DFT results

Cd2PtO4 [#55] was studied in r²SCAN, where its Cd 4d electron count per atom (filled states) equals 9.9, its barycentre of the filled part of the Cd 4d band referenced to the valence band edge Ev equals -7.44 eV, its Pt 5d electron count per atom (filled states) equals 7.6, its barycentre of the filled part of the Pt 5d band referenced to the valence band edge Ev equals -3.70 eV, its O 2p electron count per atom (filled states) equals 5.1 and its barycentre of the filled part of the O 2p band referenced to the valence band edge Ev equals -3.61 eV. The (10-10) surface of Cd(OH)Cl [P63mc] (ending in half a plane of O2H2 over CdCl, from the bulk band edges) was studied in HSE06, where its surface electron affinity equals 4.35 eV. Within r²SCAN, La2Mg4RhAg [Amm2] is found to have a 5d-projected local density of states at the Fermi level per eV per lanthanum atom of 1.00, a 4f-projected local density of states at the Fermi level per eV per lanthanum atom of 0.087, a 4d-projected local density of states at the Fermi level per eV per rhodium atom of 0.30 and a 4d-projected local density of states at the Fermi level per eV per silver atom of 0.029. Within r²SCAN, the inner-shell 2p electrons of Mn atoms in gamma-MnO2 [#12] (reference: ferromagnetic MnP, in space group 62) is found to have an initial-state term of the binding energy shift ΔEB of 1.04 eV. Ti8Fe2ZnCd [I4/mmm] (-0.75% uniaxial strain along [001]) was studied in r²SCAN, where its softest optical mode frequency at q = 0 (negative if unstable) equals 109.6 cm⁻¹. RuGe [Pm-3m] was studied in PBEsol+DMFT, where its calculated band-gap energy equals 0.00 eV. Measurements on RuGe (B20 cubic, P213) find a band gap of 0.15 eV (ceramic, electrical resistivity). A Li dopant on a Mg site in Mg3V2O8 [#166] (Δμ at the growth limit of lowest defect ΔHf) was studied in r²SCAN with HSE06 band edges (remark: further charges may be stable), where its defect formation energy at mid-gap equals 1.03 eV. Within HSE06, alpha-Li3AlH6 is found to have a calculated minimum direct band gap of 4.91 eV, a volumetric mass density of 1.04 g/cm^3 and an energy relative to competing phases of -14 meV atom⁻¹. In experiments on it, the density is 1.02 g/cm³. Within r²SCAN, Mg3Ag2Ga4Al2 [#164] is found to have an average volume of magnesium atoms by Bader partitioning of 6.6 Å³, an average volume of silver atoms by Bader partitioning of 24.9 Å³, an average volume of gallium atoms by Bader partitioning of 26.8 Å³ and an average volume of aluminum atoms by Bader partitioning of 14.7 Å³. Cu4TiGeS6 [#8] was studied in PET-MAD-S 1.6 (machine-learned potential), where its shear modulus (VRH average) equals 24.15 GPa, its polycrystalline Young's modulus (Hill) equals 65.76 GPa, its highest zone-center phonon frequency of the computed cell equals 416.7 cm⁻¹, its Voigt-Reuss-Hill Poisson ratio ν_VRH equals 0.361, its speed of sound (longitudinal, polycrystalline) equals 5.109 km/s and its vt (polycrystal) equals 2.379 km/s. Within r²SCAN with spin–orbit coupling, ordered InAs0.75P0.25 [#25] (remark: The undoped crystal's own electrons and holes change the coefficient by 10 μV/K or more up to 10¹⁸ per cm³ at 600 K and up to 10¹⁹ at 900 K, and the second set's often at heavier doping and lower temperature too. Those values, of which some even have their sign reversed, hang on the gap, and on giving electrons and holes the same relaxation time. r2SCAN usually makes a gap too narrow. HSE06 gives these bands a gap of 0.59 eV) is found to have an undoped c-axis Seebeck coefficient at 600 K of -193 μV K⁻¹ and an undoped c-axis Seebeck coefficient at 900 K of -130 μV K⁻¹. Within a dielectric-dependent hybrid with spin–orbit coupling, Ba0.5Sr0.5Zr0.5Hf0.5O3/LaScO3 on LaScO3(001) is found to have a VBM of the first layer relative to the second layer of -0.476 eV, a calculated Eg(first layer) of 5.793 eV and a calculated Eg(second layer) of 6.168 eV. BaSbAs2 [#12] (at 2 gigapascals) was studied in WC, where its average DOS within approximately ±0.2 eV of the Fermi level equals 0.117 states/eV per atom. BaNi2Zn [#166] was studied in r²SCAN, where its first-neighbor distance r(Ni–Zn) equals 2.44 Å and its first-neighbor distance r(Ba–Ni) equals 2.92 Å. Within r²SCAN, La5RuGe2 [#55] is found to have a Re εr at 633 nm wavelength of 2.8 and an Im(ε) at 633 nm of 19. LaNbSn [#129] was studied in r²SCAN, where its magnitude of CQ(Nb) equals 9.95 MHz, its Nb NQR frequency ν_NQR (highest line) equals 1.66 MHz, its Vzz at the Sn nucleus equals -1.57 ×10²¹ V/m² and its ηQ(Sn) equals 0.00. BaPu2F8 [#2] was studied in r²SCAN, where its volume equals 15.4 Å³ per atom. Sc2Rh3Sn [#164] was studied in r²SCAN, where its ε″ (interband, 0.5 eV) equals 26, its ε″ (interband, 0.75 eV) equals 30, its ε″ (interband, 1 eV) equals 29, its ε″ (interband, 1.25 eV) equals 29, its ε″ (interband, 1.5 eV) equals 23 and its ε″ (interband, 2 eV) equals 13. Within r²SCAN+rVV10, NiSc7Br12 [#148] is found to have a volume of 25.9 Å³ per atom. Within HSE06, SrGd11Cu3ThO24 [#1] is found to have an E_f of -2.93 eV per atom. Within r²SCAN+rVV10, W3Te2Se2S2 [P3m1] is found to have a first-neighbor distance r(W–S) of 2.44 Å, a first-neighbor distance r(W–Se) of 2.54 Å and a first-neighbor distance r(W–Te) of 2.69 Å. Y2O2(O2) [C2/m] (at 600 K) was studied in r²SCAN, where its frequency at 50% cumulative lattice thermal conductivity equals 91 cm⁻¹ and its frequency at 90% cumulative lattice thermal conductivity equals 214 cm⁻¹. Electron carriers in Li5SbO5 [#12] was studied in r²SCAN with spin–orbit coupling, where its S (600 K, doping 1e+18 cm⁻³) equals -510 μV K⁻¹, its S (600 K, doping 1e+19 cm⁻³) equals -314 μV K⁻¹ and its S (600 K, doping 1e+20 cm⁻³) equals -137 μV K⁻¹. Within r²SCAN with HSE06 band edges, a Pm dopant on an Y site in YOF [#62] (Δμ at the growth limit of lowest defect ΔHf) (remark: further charges may be stable) is found to have a defect formation energy at mid-gap of 0.14 eV. Within r²SCAN, CrNiB3 [Cmcm] is found to have a plasma energy ħω_p of 2.67 eV, a root-mean-square Fermi velocity of 2.83 ×10⁵ m/s, a ρλ of 21.5 ×10⁻¹⁶ Ω m², a smallest intraband plasma frequency of 1.18 eV, a Drude plasma energy (maximum over directions) of 3.67 eV and a resistivity–mean free path product along the best axis of 12.1 ×10⁻¹⁶ Ω m². Within r²SCAN, CaPtGaSn [#36] is found to have an ε″ (interband, 3 eV) of 12 and an ε″ (interband, 5 eV) of 7.8. Ti substituting for Ta in Ta2VO6 [P42/mnm] (1 in 8) was studied in PBEsol (remark: not the ground state), where its substitution energy equals -1.41 eV. BiHfSnO6 [P42nm] was studied in r²SCAN, where its first-neighbor distance r(Hf–O) equals 2.06 Å, its first-neighbor distance r(Sn–O) equals 2.06 Å and its first-neighbor distance r(Bi–O) equals 2.21 Å. Within r²SCAN, MnCu2Zn8 [P-1] is found to have a largest on-site spin moment (sphere-integrated) of 3.64 μB. Within r²SCAN, Sc2CoGa [#225] is found to have a net spin moment of 0.00 μB/atom. Within r²SCAN, Mg2CrN3 [#36] (for T = 300 K) is found to have a frequency at 50% cumulative lattice thermal conductivity for 100 nm grains of 143 cm⁻¹ and a frequency at 90% cumulative lattice thermal conductivity for 100 nm grains of 277 cm⁻¹. YAl2Sn [#123] was studied in r²SCAN, where its average net Bader charge per Y atom equals 1.40 e, its average net Bader charge per Al atom equals -0.18 e and its average net Bader charge per Sn atom equals -1.04 e.